DFT results

Within PBEsol, harmonic, ErCl3 (R32) is found to have a zero-point energy by PBEsol of 26.9 meV per atom, a vibrational entropy at 298 K by PBEsol of 164.0 J/(mol K) and a harmonic heat capacity at 298 K by PBEsol of 94.4 J/(mol K). In the lab, ErCl3 (C2/m) shows a standard entropy of 175.1 J/(mol K) (298.15 K, quoted from Konings and Kovács's 2003 assessment) and a heat capacity of 24 cal/(mol K) (298 K).